According to r2SCAN linear response, Monte Carlo, Rb2NiPdF6 (#123) (transition: Néel) has a linear-response Néel temperature TN of 506 K.
According to PBEsol+DMFT at 600 K with J = 1.5 eV, paramagnetic, α-NiS (#194) (j: 1.5, double counting: following, kelvin: 600) has a DMFT-calculated electronic gap of the paramagnet of 3.0 eV, a largest long-time local moment (z component, paramagnetic DMFT) of 1.8 μ_B and a largest unscreened (instantaneous) local moment along one axis within DMFT of 1.86 μ_B. Experimentally, NiS (hexagonal NiAs-type, low-temperature phase, P63/mmc) has a band gap of 0.15 eV (single crystal, optical reflectivity).
At the DFT-r2SCAN level, CaCo2RuB2 (#65) shows a crystallographic density Dx of 6.74 g/cm3, an E_coh of 5.27 eV atom⁻¹ and a density of states at the Fermi level of 0.64 per eV per atom.
According to VASP (PBEsol), WS2:Nb ([Nb] = 10^17 cm⁻³, growth temperature 900 °C, anion share 0) has a log10 of the free hole concentration p in cm⁻³ of 16.80 and a thermodynamic supersaturation of -1.14 eV.
At the r2SCAN+D4 level, LuSeCl (#60) shows a formation energy per atom of -2.30 eV atom⁻¹.
According to DFT-r2SCAN, EuRu2Ga2B (#123) has a crystallographic density Dx of 8.63 g/cm3, an E_hull (compound itself excluded from the hull) of -108 meV atom⁻¹, an E_coh of 5.03 eV atom⁻¹ and a density of states at the Fermi level of 0.49 per eV per atom.
At the DFT-PBE level, Cs2PbMgF6 (#225) shows a calculated smallest valence-to-conduction band separation at the same k-point of 5.52 eV.
At the DFT-PBE level, Sr3Mg2Cu2P4 (#164) shows a calculated smallest valence-to-conduction band separation at the same k-point of 0.88 eV.
According to DFT-PBEsol, the (0001) surface plane of InC (#194) (film thickness 12.5 Å) has a calculated energy band gap of 0.00 eV.
At the DFT-PBEsol level, L12 Ni3Ge shows a K0 of 217 GPa.
According to r2SCAN linear response, CrB-type MnB (transition: Curie) has a paramagnetic Curie temperature θp from linear-response theory of 1064 K. In experiments on MnB (Pnma), the Curie-Weiss temperature is 575 K.
According to DFT-HSE06, MnTcO3 (#161) has a maximum local magnetic moment of 4.13 μ_B and a saturation magnetisation μ_0M_s of 0.00 T.